When LaMgNi4 (F-43m) is measured, the Sommerfeld coefficient is 19.02 mJ/(mol K²) (with a slight excess of Mg, by thermal relaxation calorimetry, on a single crystal).
Q: What does PBEsol+Gutzwiller give for LaMgNi4 in F-43m (bands: pbesol)?
A: The m*/m_band (Gutzwiller approximation) is 1.05, the electronic specific heat coefficient per formula unit (Gutzwiller approximation) is 6.7 mJ/(mol K²) and the √⟨m_z²⟩ on the most magnetic site (DFT+Gutzwiller) is 0.77 μB.

In experiments on Nb0.75Mo0.25 (alloy, bcc, Im-3m), the Sommerfeld coefficient is 4.52 mJ/(mol K²).
Task: estimate the r2SCAN+Gutzwiller result for Nb₃Mo in Fm3̄m, cubic.
Answer: m*/m_band (Gutzwiller approximation) 1.03, electronic specific heat coefficient per formula unit (Gutzwiller approximation) 10.2 mJ/(mol K²) and √⟨m_z²⟩ on the most magnetic site (DFT+Gutzwiller) 1.71 μB